First-principles data

nickel oxide (P6₃/mmc, #194) by HSE06 => calculated E_g (direct) 4.49 eV, D_calc 6.76 g/cc, energy above the lowest-energy combination of other phases 79 meV per atom [experiment: NiO (R-3m): band gap = 4.0 eV (powder, O K-edge x-ray emission and absorption); NiO (cubic, Fm-3m): density = 6.67 g/cm³ (298 K)]
ScAl7N8 (Cm) by r2SCAN => averaged Sc self-IFC 369 N/m, averaged Al self-IFC 330 N/m, averaged N self-IFC 324 N/m
Sc2Mg3In (Fmmm) by r2SCAN => single-crystal elastic constant C44 43.1 GPa, single-crystal elastic constant C55 32.6 GPa, single-crystal elastic constant C66 31.8 GPa
FeSn₂F₆ (P1̄, #2) by r²SCAN+U+rVV10 => Fe-projected mean phonon frequency 194 cm-1, Sn-projected mean phonon frequency 106 cm-1, F-projected mean phonon frequency 240 cm-1